Computed values

Sc6MgIn in P4/mmm; r2SCAN meta-GGA; net spin moment: 0.46 Bohr magnetons per atom
L21 Co2HfGa; r2SCAN meta-GGA; net spin moment: 0.00 Bohr magnetons per atom [lab value: saturation moment per atom = 0.15 μB]